Values from experiment

KVTeO5 (P21/c, 32 atoms per cell, 293 K, diffraction) by measurement -> unit cell volume 493.1 Å³
CaWO4 (scheelite, I41/a, 24 atoms per cell) by measurement -> unit cell volume 313.4 Å³
Hf3Cu8 (Pnma, Z = 4, diffraction) by measurement -> unit cell volume 629.5 Å³
CaZrO3 (Pm-3m, 5 atoms per cell, diffraction) by measurement -> unit cell volume 63.52 Å³
Na2SrSn4 (C2/c, Z = 4, 293 K, diffraction) by measurement -> unit cell volume 844.3 Å³
NiAl (B2, Pm-3m, 2 atoms per cell) by measurement -> unit cell volume 24.06 Å³
Hf2Pt3 (Cmcm, 20 atoms per cell, 295 K, neutron powder diffraction) by measurement -> unit cell volume 347.6 Å³
VHfF6 (Fm-3m, Z = 4, diffraction) by measurement -> unit cell volume 520.1 Å³
HoIr2Si2 (ThCr2Si2-type tetragonal, I4/mmm, Z = 2, single crystal, 173 K, single-crystal X-ray diffraction) by measurement -> unit cell volume 161.9 Å³
CdH16C6N2Cl4 (Pnma, 116 atoms per cell, 293 K, diffraction) by measurement -> unit cell volume 1216 Å³
Co3B (Pnma, Z = 4, diffraction) by measurement -> unit cell volume 152.6 Å³
HoPdBi (half-Heusler (MgAgAs-type), F-43m, 12 atoms per cell, powder X-ray diffraction) by measurement -> unit cell volume 289.2 Å³
TlFeO3 (Pnma, 20 atoms per cell, diffraction) by measurement -> unit cell volume 225.7 Å³
CsUF6 (R-3, hexagonal axes, 24 atoms per cell, diffraction) by measurement -> unit cell volume 469.8 Å³
LaOFeP (tetragonal ZrCuSiAs-type layered, P4/nmm, 8 atoms per cell, powder XRD) by measurement -> unit cell volume 133.6 Å³
KNa3(AlSiO4)4 (nepheline, P63, Z = 2, single crystal) by measurement -> unit cell volume 728.3 Å³